Computed values

PbSiO3 [P212121] by DD-r²SCANH with spin-orbit coupling => smallest vertical gap relative to the band gap Eg, both from DD-r2SCANH 0.18 eV
Hf₃Co₂IrSn₃ [P-62m, No. 189] by r2SCAN => net magnetization 0.00 μB/atom
RhCuH4 [P4/mmm] by r2SCAN => volume 6.6 Å³/atom
ThTe₂ [P-3m1, No. 164] by r²SCAN+rVV10 => calculated density 6.74 g/cm³, decomposition energy ΔEd (compound minus competing phases) 79 meV/atom, atomisation energy per atom 5.16 eV/atom
In₂Te₃ [Cc, No. 9] by HSEsol => formation enthalpy -0.41 eV/atom [experiment: In2Te3 (F-43m): formation enthalpy -192 kJ/mol]
magnesite (MgCO₃), external pressure of 3 GPa by PBEsol (remark: without LO-TO splitting) => highest Γ-point phonon frequency 1462 1/cm [experiment: MgCO3 (R-3c) at ambient pressure: highest zone-centre phonon 1446 cm⁻¹ (single crystal, Raman)]
FrMgF3 [Pm-3m] by HSE06 (remark: without LO-TO splitting) => highest Γ-point phonon frequency 285 1/cm
TiTaS₄ [P2/m, No. 10] by r2SCAN => net magnetization 0.00 μB/atom